Measured properties

MgTm (CsCl type, Pm-3m, 2 atoms per cell) by measurement -> volume of the unit cell 52.69 Å³
ZrRhGa (P-62m, Z = 3, X-ray diffraction) by measurement -> volume of the unit cell 151.7 Å³
Ga3RuTm (Pm-3m, Z = 3) by measurement -> volume of the unit cell 256.3 Å³
Ba3GaS4Br (Pnma, Z = 4, 153 K, diffraction) by measurement -> volume of the unit cell 992.3 Å³
Er2CoAl4Ge2 (I4/mmm, 18 atoms per cell) by measurement -> volume of the unit cell 324.5 Å³
Ag2BiO3 (Pnn2, 24 atoms per cell, diffraction) by measurement -> volume of the unit cell 362.3 Å³
CoU (I213, 16 atoms per cell) by measurement -> volume of the unit cell 256.9 Å³
K2Hg3(SnS4)2 (Aea2, Z = 4, single crystal, single-crystal X-ray diffraction) by measurement -> volume of the unit cell 1632 Å³
PRu2 (Pnma, 12 atoms per cell, diffraction) by measurement -> volume of the unit cell 157.1 Å³
Li2HfF6 (P-31m, 9 atoms per cell, 293 K, diffraction) by measurement -> volume of the unit cell 99.55 Å³
Mn3Cr2Ge3O12 (Ia-3d, Z = 8, 293 K, diffraction) by measurement -> volume of the unit cell 1728 Å³
ThOSe (PbFCl type, P4/nmm, 6 atoms per cell) by measurement -> volume of the unit cell 114.6 Å³